Simulation summary

compound & symmetry & system & theory & remark & result & lab value \\
\hline
Mg5Au2Ga intermetallic & Pbam & - & DFT-r2SCAN & - & absorption of a small sphere in water (400 to 700 nm) 10 μm²/μm³; absorption of a small sphere in water (700 to 1350 nm) 2.0 μm²/μm³ & - \\
CuMn2(PO4)3 & P-1 & - & r2SCAN+U and PBEsol+U & - & static dielectric constant 10.7 & - \\
Mn3SiN & Cmcm & - & r2SCAN + SOC & - & magnetic anisotropy constant 0.86 MJ/m³; magnetic anisotropy energy 0.10 meV per magnetic atom & - \\
barium lanthanum ruthenium oxide (Ba2LaRuO6) & R-3 & Pt substitutional on Ru, 1 in 4 & DFT (LDA) & not the ground state & net spin moment of the cell 7.999 μB; largest spin moment on one atom 1.693 μB & - \\
monoclinic rubidium tantalate & - & vanadium substitutional on Ta, site 4i at 0.26 0 0.7 & DFT-HSE06 & - & transition level above valence band (+3/+2) 1.01 eV; transition level below conduction band (+3/+2) 4.12 eV; transition level above valence band (+2/0) 1.04 eV; transition level below conduction band (+2/0) 4.09 eV; transition level above valence band (0/-1) 2.60 eV; transition level below conduction band (0/-1) 2.53 eV & - \\
La3Cu2Zn & Cmmm & - & DFT-r2SCAN & - & volume 24.9 Å³/atom & - \\
CoPdPt2O6 & Cmmm & - & r2SCAN+U & - & elastic constant (C11) 348 GPa; elastic constant (C12) 150 GPa; elastic constant (C13) 130 GPa; elastic constant (C22) 366 GPa; elastic constant (C23) 157 GPa; elastic constant (C33) 368 GPa & - \\
HfAuZn intermetallic & P-6m2 & - & DFT-r2SCAN & - & formation energy -0.42 eV/atom & - \\
TlCu(CO3)(OH) & P63/m & - & DFT-HSE06 & - & calculated band gap 3.91 eV & - \\
Ti3Co2Cu intermetallic & P4/mmm & -1.5% biaxial strain in the (001) plane & PBEsol+DMFT & - & largest lasting moment of a d shell in the paramagnet 0.423 μB; largest instantaneous moment of a d shell 1.657 μB; mass enhancement of the quasiparticles 1.482 & - \\
Au2Zn2Al intermetallic & Cmc2_1 & - & DFT-r2SCAN & - & unscreened plasma energy of free electrons 5.88 eV; least unscreened plasma energy over polarisations 4.29 eV; lowest plasmon 12.85 eV; plasmonic quality −ε1/ε2 at 633 nm 0.58; sunlight absorbed by an opaque piece 28 %; daylight through a 10 nm film 22 % & - \\
C15H9BrMnN3O3 & P-1 & - & r2SCAN+rVV10 & - & energy above hull 251 meV/atom; cohesive energy 5.37 eV/atom; density 1.90 g/cm³ & - \\
lead tin magnesium selenide (PbSn4MgSe6) & P2/m & - & optB88-vdW & - & formation energy -0.68 eV/atom & - \\
thallium manganese fluoride (TlMnF4) & C2/c & - & r2SCAN+U & - & rms displacement along one axis at 298 K (Tl) 0.165 Å; rms displacement along one axis at 298 K (Mn) 0.096 Å; rms displacement along one axis at 298 K (F) 0.143 Å & - \\
La5Sn & C2/m & - & DFT-r2SCAN & - & colour CIELAB (L*) 85; colour CIELAB (a*) -1; colour CIELAB (b*) 3; colour CIELAB (C*) 4 & - \\
C7H4BrNO & P2_1 & at 1 GPa & HSE06+D3 & - & lattice constant a 3.747 Å; lattice constant b 9.396 Å; lattice constant c 8.891 Å; density 2.122 g/cm³; mean distance to the nearest neighbour 1.230 Å; shortest distance from C to its first shell of neighbours 1.078 Å & C7H4BrNO (P21): a = 3.826, b = 9.615, c = 8.996 Å (single crystal, 100 K, single-crystal diffraction, on the paper's own axes) \\